Simulation summary

compound	symmetry	case	measured	method	remark	result
C$_{24}$H$_{20}$Cl$_{2}$O$_{2}$	P$\bar{1}$	-	volume = 10.53 Å³/atom (293 K, diffraction)	r2SCAN+rVV10	-	cell volume per atom 10 Å3/atom
monoclinic ZrO$_{2}$	P2$_{1}$/c	magnesium interstitial defect	-	r2SCAN with HSE06 band edges	further charges may be stable	ZPL energy for hole capture by the +1 charge state 4.38 eV; lattice relaxation energy for hole capture by the +1 charge state 0.84 eV; ⟨ħω⟩ (h⁺ capture, initial q = +1) 69 meV; Huang–Rhys factor (lower bound) for hole capture in the +1 charge state 12.3; classical barrier ΔE$_{b}$ for non-radiative hole capture in the +1 charge state 3.72 eV; luminescence band maximum for radiative capture of a hole by the defect with charge +1 3.54 eV